We ran r2SCAN on TiVC (R3m) and found that its volume is 12.0 Å³ per atom.

When La3CO2I3 (P-1) is calculated with r²SCAN+rVV10, the volume is 27.5 Å³ per atom.

We ran r2SCAN on Er4VHO3(C2O4)2(HPO3)3·8H2O (P1) and found that its volume is 10.3 Å³ per atom.

We ran r²SCAN+rVV10 on Cs2SCl5 (P4/mmm) and found that its volume is 32.6 Å³ per atom.

We ran r²SCAN+rVV10 on Zn(OCN)2 (C2/m) and found that its volume is 12.2 Å³ per atom.

We ran r²SCAN+rVV10 on RbBi2BrF6 (Cmmm) and found that its volume is 18.6 Å³ per atom.

We ran PBE on NbB2 (I41/amd) and found that its volume is 9.3 Å³ per atom.

When RbLiSb2O6 (R-3) is calculated with r²SCAN+rVV10, the volume is 13.7 Å³ per atom.

We ran PBE on cubic CaZrF6 (Fm-3m) and found that its volume is 19.9 Å³ per atom.

When Cs2MnBr5 (P4/mmm) is calculated with r²SCAN+U+rVV10, the volume is 37.1 Å³ per atom.

When Fe3Co (P4/mmm) is calculated with r2SCAN, the volume is 11.5 Å³ per atom.

We ran PBE on L10 AgPd (P4/mmm) and found that its volume is 16.5 Å³ per atom.

When CaBiBr2 (R-3m) is calculated with r²SCAN+rVV10, the volume is 34.5 Å³ per atom.

When CoO2 (R-3m) is calculated with r2SCAN, the volume is 10.3 Å³ per atom. In the lab, CoO2 (Cm) shows a volume of 10.12 Å³/atom (diffraction).

When rock-salt CaO (Fm-3m) (+0.8% uniaxial strain along [111]) is calculated with PBEsol, the volume is 13.7 Å³ per atom. Experimentally, unstrained CaO (Fm-3m) has a volume of 13.92 Å³/atom (298 K, diffraction).

When LiC (Immm) is calculated with WC, the volume is 11.5 Å³ per atom. In experiments on it, the volume is 11.99 Å³/atom (diffraction).